Simulation summary

1. YCu2Zn (Pnma): r²SCAN field gradient Vzz (Y) 3.67 ×10²¹ V/m², field gradient's asymmetry (Y) 0.31, field gradient Vzz (Zn) -3.62 ×10²¹ V/m², field gradient's asymmetry (Zn) 0.06, quadrupole coupling size (Zn) 10.7 MHz, highest NQR line (Zn) 3.21 MHz
2. alpha-aluminium oxide (R3̄c): r²SCAN (remark: without LO-TO splitting) top optical phonon 758 cm-1; vs lab value: highest zone-centre phonon = 751 cm⁻¹ (corundum, ceramic, Raman backscattering)
3. Be₃MgS₂Te₂ (Amm2): PET-OMAD-S (machine-learned potential) lowest optical phonon at the zone centre (negative if imaginary) 57.62 cm⁻¹
4. sekaninaite (Al₄Fe₂Si₅O₁₈): r²SCAN+U shifted to the HSE06 gap refractive index at long wavelengths 1.55, electronic permittivity 2.40, refractive index at 589 nm 1.56, birefringence at long wavelengths 0.018, birefringence at 589 nm 0.019, Abbe number 65; vs lab value: refractive index = 1.57 (sekaninaite, orthorhombic, at 589 nm)
5. PaTl₅S₆ (C2/m): r²SCAN+rVV10 reflectance (450 nm) 33 %, reflectance (550 nm) 28 %, reflectance (633 nm) 29 %, reflectance (650 nm) 29 %
6. (112)-oriented Ru₂Ta surface (Pnma): r²SCAN+rVV10 surface energy 3.4 J/m2
7. C12H8CuN4O2 (P21): r²SCAN+rVV10 energy above hull 289 meV/atom, cohesive energy 5.24 eV/atom, density 1.77 g/cm³
8. Mg6IrAu5 (Cmmm): r²SCAN nearest neighbours (Mg–Ir) 2.74 Å, nearest neighbours (Mg–Au) 2.77 Å
9. SnGaZn₂Pd₄ (P4/mmm), substitutional Al on the Zn site (Al_Zn) (14-fold site), 1 out of 8: r²SCAN lattice constant a 4.322 Å, lattice constant c 6.455 Å, mean distance from the doped site to its 14 nearest neighbours 2.889 Å, change in volume per atom 0.168 %
10. YAB (YAl3(BO3)4) (R32), Si on Al's site: r²SCAN with HSE06 band edges transition level above valence band (+1/0) 6.26 eV, transition level below conduction band (+1/0) 1.11 eV, transition level above valence band (0/-1) 6.84 eV, transition level below conduction band (0/-1) 0.53 eV
11. NbTi₂B₄ (Immm): RPA@r²SCAN energy of formation -0.9 eV/atom
12. FeTaGe (Pnma): r²SCAN states at the Fermi level per eV per atom of its element (Ta 5d) 0.54, states at the Fermi level per eV per atom of its element (Fe 3d) 0.63, states at the Fermi level per eV per atom of its element (Ge 4s) 0.010, states at the Fermi level per eV per atom of its element (Ge 4p) 0.086
13. L12 Pt₃Cr, (110) plane strained biaxially by +2.25%: r²SCAN+SOC density of states within about 0.2 eV of the Fermi level 1.232 states/eV per atom, largest spin moment on one atom 3.287 μB, largest orbital moment on one atom, in size 0.150 μB; vs lab value: unstrained Pt3Cr (Pm-3m): ordered moment = 2.22 μB (for Cr, 300 K, ordered alloy)
14. La4GeAs2 (I-42d): r²SCAN+rVV10 plasma frequency 2.02 eV, rms Fermi velocity 2.05 ×10⁵ m/s, resistivity times mean free path 26.9 ×10⁻¹⁶ Ω m², lowest plasma frequency 1.97 eV, highest plasma frequency 2.12 eV, resistivity times mean free path along best axis 26.1 ×10⁻¹⁶ Ω m²
15. Ti3Si (P42/n): PBEsol bulk modulus 138 GPa
16. Zn₂LaSi₂N (Cmmm), fixed LaMn₂Si₂N cell: HSE06 calculated band gap 0.0 eV
17. ScAsS (Pnma), temperature: 300: Boltzmann equation in the hybrid HSE06 (remark: without scattering by electrons, k-mesh untested) mean lattice thermal conductivity in HSE06 at 300 K 8.94 W/(m K), lattice thermal conductivity in its worst direction at 300 K by the Boltzmann equation in HSE06 3.69 W/(m K), ratio of the best direction's lattice thermal conductivity to the worst's at 300 K by the Boltzmann equation in HSE06 3.29
18. SrLaB12 (P4/mmm): r²SCAN colour CIELAB (L*) 57, colour CIELAB (a*) -9, colour CIELAB (b*) -7, colour CIELAB (C*) 11
19. spinel Mn ferrite: r²SCAN bulk modulus 171 GPa; vs lab value: bulk modulus = 185 GPa (spinel)
20. Ba0.5Ca0.5Zr0.75Ge0.25O3/SrSnO3 on AgNbO3(001): a dielectric-dependent hybrid + spin-orbit coupling hole barrier from the first layer into the second 0.460 eV, calculated first layer's gap 5.74 eV, calculated second layer's gap 4.66 eV
21. CdHgTeSe (R3m): r²SCANh calculated least direct gap 0.45 eV, density 6.76 g/cm³, energy above competing phases 41 meV/atom
22. AgBaLiSiS₄ (I4̄): HSE06 calculated band gap 3.0 eV
23. Al₂Cu₂RhNiHf₂ (P4̄m2): r²SCAN nearest neighbours (Hf–Cu) 2.64 Å, nearest neighbours (Hf–Ni) 2.64 Å, nearest neighbours (Cu–Al) 2.66 Å, nearest neighbours (Ni–Al) 2.66 Å, nearest neighbours (Rh–Al) 2.68 Å
24. InCu₂Hf, (110)-oriented film, ~9 Å thick, outermost Cu replaced by Co: HISS calculated band gap 0.0 eV